crystal  symmetry  observed  theory  result
BiThSe  No. 129  -  r2SCAN+rVV10  width of the spectral range with hyperbolic behavior 0.62 eV; C* 7; CIELAB L* 68; CIELAB a* -1; colour coordinate b* -7; lowest principal plasma energy 1.51 eV
boron oxide (B2O3)  No. 7  B2O3 (P3121): volume = 9.05 Å³/atom (diffraction)  DFT-r2SCAN  volume per atom 12.0 Å^3/atom